Simulation summary

| crystal | space group | case | theory | result | expt. |
|---|---|---|---|---|---|
| TlBiS₂ (thallium bismuth sulfide) | R3̄m | - | r2SCAN+D3 | V/N 26.8 Å3/atom | volume 26.59 Å³/atom (295 K, diffraction) |
| Y₃Fe₇Ga₂ intermetallic | R3̄m | - | r²SCAN | volume magnetization μ_0M 0.82 T; spin polarisation at the Fermi level -31 % | - |
| Ti6ZnSb2 | P-62m | - | optB86b-vdW | near-Fermi-level density of states (DOS, window half-width ≈ 0.2 eV) 0.738 states/eV per atom | - |
| Cu2Co(AsO4)2 | P-1 | - | HSE | calculated E_gap 3.41 eV | - |
| Pt₃Sn₄ intermetallic | R3̄m | - | PBEsol + spin-orbit coupling | EPC constant λ 0.47; Σλ_ν/λ for the three lowest phonon branches (ν = 1–3) 43 %; T_c 0.42 K; T_c (anisotropic) 0.51 K; McMillan T_c 0.50 K; Tc (Allen-Dynes) 0.50 K | - |
| BaSr₃Ti₄O₁₂ (barium strontium titanium oxide) | I4mm | fluorine at an interstitial site (Fᵢ) | r2SCAN, against HSE06's band edges | donor CTL below the CB minimum 1.26 eV; acceptor charge transition level referenced to the VBM 2.08 eV; deepest defect transition level, from the nearer of the VBM and CBM 1.26 eV | - |
| Cs₂TlNi₂F₇ (cesium thallium nickel fluoride) | I4/mmm | - | r2SCAN+U | formation energy from the elements -2.49 eV per atom | - |
| Na(ClO₂)F₂ | Cmcm | - | r²SCAN | conduction-band effective mass along a 1.2 m0; effective electron mass in the c direction 21 m0 | - |
| TaNbMo₆ intermetallic | P4/mmm | - | PET-MAD-S 1.6 (machine-learned potential) | lowest q = 0 optical phonon frequency ν_opt (minus sign if imaginary) 112.0 cm⁻¹ | - |
| Cs2LiH3 | Cmcm | - | r²SCAN | nearest-neighbour Li–H distance 1.94 Å; nearest-neighbour Cs–H distance 3.05 Å | - |
| Ca₃LaCr₂Ti₂O₁₂ | P1 | - | HSE | max. abs. magnetic moment per Cr atom (within atomic spheres) 2.36 μB | - |
| Ge₄Sb₂Se₇ | R3̄m | - | AK13 | calculated lowest direct band-gap energy E_dir 0.703 eV | - |